Calculated properties

At the SevenNet-l3i5 (machine-learned potential) level, famatinite Cu₃SbS₄ (remark: without LO-TO splitting) shows a highest Γ-point phonon frequency of 306 cm-1. In experiments on Cu3SbS4 (I-42m), the highest zone-centre phonon is 344 cm⁻¹ (film, Raman). According to SevenNet-0 (machine-learned potential), Al8 Pd1 Ti2 (space group P4/mmm) (remark: without LO-TO splitting) has a highest Γ-point phonon frequency of 286 cm-1.